crystal & symmetry & method & longitudinal sound speed cl [km/s] & shear sound velocity [km/s] & θ_Debye [K] & experiment \\
\hline
CrB-type niobium monoboride & Cmcm & RPBE & 8.33 & 5.13 & 743 & Debye temperature 566 K (calorimetric, traces of Nb3B2, low-temperature specific heat) \\
CaBi₂ & Cmcm & optB88-vdW & 2.82 & 1.49 & 156 & Debye temperature 157 K (orthorhombic ZrSi2 type, single crystal, calorimetric, low-temperature specific heat in 500 Oe) \\